Simulation summary

r²SCAN+rVV10 gives Cs3Y2ScSe6 (#12) an electron effective mass m* of 0.53 m0.
r²SCAN+rVV10 predicts that Hf2SiAs3 (#115) has a V/N of 17.9 Å3/atom.
DFT-r2SCAN predicts that Cu2SiSe3 (#9) has a strongest IR peak position of 290 1/cm, a maximum IR mode intensity of 384 km/mol, a total intensity of the IR-active modes of 1225 km/mol and a highest infrared-active longitudinal optical mode frequency of 445 1/cm.
DFT-r2SCAN predicts that Y3AuO6 (#2) has an E_above_hull of 0.0 meV per atom, an E_coh of 6.29 eV atom⁻¹, a D_calc of 6.86 g cm⁻³ and a ΔEf with SOC of -3.013 eV atom⁻¹.
r²SCAN+rVV10+SOC predicts that Ba4Hg2BiAsSb2 (Pm) (remark: doubtful: the gap is so narrow that the bands may be crossed or inverted) has a calculated smallest direct gap of 0.071 eV.
DFT-r2SCAN predicts that YMoFe11 (Imm2) has a magnetic moment of 2.00 μB per atom. In experiments on YMoFe11 (alloy, I4/mmm), the saturation moment per atom is 1.508 μB (5 K, high-field magnetization extrapolated to zero field).
DFT-HSE06 predicts that SrNiZnAl2 (I4mm) has a lowest optical phonon frequency at Γ (imaginary shown as negative) of 111.9 1/cm.
rVV10 gives ordered W0.25Mo0.75S0.25Se1.75 (#156) (pressurized to 1.5 GPa) a V/N of 20.4 Å3/atom.